First-principles data

TlBiCdF6 (No. 174) by HSE => calculated Eg 4.00 eV
Li10Be2O7 (No. 2) by GGA-PBE => D_calc 2.09 g/cm3, cohesive energy Ec 4.38 eV/atom
AgCuSn2 (No. 164) by revPBE => density of states within about 0.2 eV of the Fermi energy 0.370 states/eV per atom, mean Fermi speed 10.17 10⁵ m/s, G_Hill 21.40 GPa, Hill Young's modulus EH 57.24 GPa, elastic modulus C11 82.08 GPa, elastic modulus C12 52.03 GPa
Re3O8 (No. 10), no spin by GGA-PBE => V/N 13.1 Å³ per atom
monoclinic zirconium oxide (No. 14) by r2SCAN+rVV10 => calculated Eg 4.10 eV [expt.: band gap = 5.5 eV]
HfSnGe2Si4O16 (C2) by GGA-PBE => formation energy from the elements -2.33 eV/atom
Ba2Zn3Se (No. 166) by r2SCAN+rVV10 => lowest zone-centre optical mode frequency 40 cm^-1, ω_max(Γ) without LO-TO splitting 315 cm^-1
La4MgOS6 (P63mc), on the lattice of La4MnOS6 by GGA-PBE => lowest zone-centre optic mode frequency (negative when imaginary) 27.16 cm^-1
MgMnRh2 (Fm-3m), double counting: fixed, kelvin: 600 by PBEsol+DMFT at 600 K with a fixed double counting => relative DMFT spectral weight of the magnetic ions at the poorer gap edge (taken as 0 for no gap or a gap set by a wide band) 0.0 %
NbCoB2 (No. 62) by r2SCAN+rVV10 => D_calc 7.63 g/cm3, cohesive energy Ec 6.71 eV/atom, total DOS at the Fermi energy 0.36 per eV per atom
Ga2Se3, (010) film, about 12 Å thick by GGA-PBE => calculated Eg (direct) 1.294 eV
SbOF3 (P42/mnm) by r2SCAN+D4 => D_calc 4.85 g/cm3, energy relative to competing phases 46 meV/atom
TlAuSe2 (No. 127) by HSE => calculated Eg 0.38 eV
orthorhombic germanium(II) selenide, atomically thin sheet, 1 layer by r2SCAN+rVV10 (remark: doubtful: it relaxed to a cell whose proportions differ from the given one's by over 8%) => cleavage energy 0.46 J m-2
Li3Ru5Si2 (No. 139) by r²SCAN => D_calc 7.90 g/cm3, cohesive energy Ec 4.70 eV/atom, total DOS at the Fermi energy 0.80 per eV per atom
RbMgHF2 (No. 194) by r2SCAN+rVV10 => formation energy from the elements -2.51 eV/atom
Sc2AsSe (P63/mmc) by r²SCAN => formation energy from the elements -1.77 eV/atom
CsGaSnTe4 (No. 15) by r2SCAN+rVV10 => D_calc 4.49 g/cm3, energy relative to competing phases 56 meV/atom, cohesive energy Ec 3.01 eV/atom
Gd2Th3O9 (No. 164) by r²SCAN => V/N 14.5 Å³ per atom
rock-salt lead monotelluride, +2.25% biaxial strain in the (001) plane by GFN1-xTB (tight binding) => E_strain 27.36 meV/atom, mean in-plane stress σ∥ (positive = tensile) 6.090 GPa
SnO (Pmn21), sheet, 1 layer by PBE+D3(BJ) => cleavage energy 0.39 J m-2
Ag3NbO4 (P2/c) by r²SCAN => D_calc 6.58 g/cm3, cohesive energy Ec 4.63 eV/atom
LiC (No. 71), +1.6% biaxial strain in the (001) plane by PBEsol on HSE06 bands+SOC => electron mobility (directional average, 300 K) 76.23 cm2/V·s, mean electron mobility in the plane of strain at 300 K 71.51 cm2/V·s, electron mobility perpendicular to the strained plane at 300 K 85.67 cm2/V·s
Ca2YTaO6 (No. 14) by r²SCAN => formation energy from the elements -3.47 eV/atom
TlAs2O6 (No. 162) by r²SCAN => D_calc 6.75 g/cm3, cohesive energy Ec 3.94 eV/atom, total DOS at the Fermi energy 0.229 per eV per atom
RbAgPb3 (No. 107) by r²SCAN => D_calc 8.23 g/cm3, energy relative to competing phases 28 meV/atom, cohesive energy Ec 2.57 eV/atom, total DOS at the Fermi energy 0.44 per eV per atom
Sr2Cu2Hg (No. 166), wavelength: 555, thickness: 10 by GGA-PBEsol => CIELAB yellow-blue coordinate b* 13, chroma in the L*a*b* color space 14, fraction of incident solar radiation absorbed by a flat surface 33 %, daylight transmittance at a film thickness of 10 nm 48 %, width of the spectral range with hyperbolic behavior 0.00 eV, reflectance contrast between polarisations at 555 nm 14 points
Cs2KNbSn5 (No. 63) by r²SCAN => magnetic moment 0.05 μB per atom
Rb4Bi5Se10 (No. 2) by r2SCAN+rVV10 => D_calc 5.82 g/cm3, cohesive energy Ec 3.06 eV/atom, total DOS at the Fermi energy 0.735 per eV per atom
NaCl-type strontium monosulfide, +4.5% biaxial strain in the (111) plane by PET-MAD-S 1.6+D3(BJ) (machine-learned potential) => V/N 28.5 Å³ per atom [expt.: unstrained SrS (Fm-3m): volume = 27.14 Å³/atom (diffraction)]
ordered AlP0.5As0.5 (No. 115) by HSEsol => calculated Eg 1.82 eV
TiSiO4 (Cmmm) by rigid-ion Morse (force field) => G_Hill 128.7 GPa, Hill Young's modulus EH 332.7 GPa, Poisson's ratio (Hill) 0.293, longitudinal sound speed in the polycrystalline material 10.31 km/s, polycrystalline shear wave velocity 5.579 km/s, Debye temperature derived from elastic moduli 879.3 K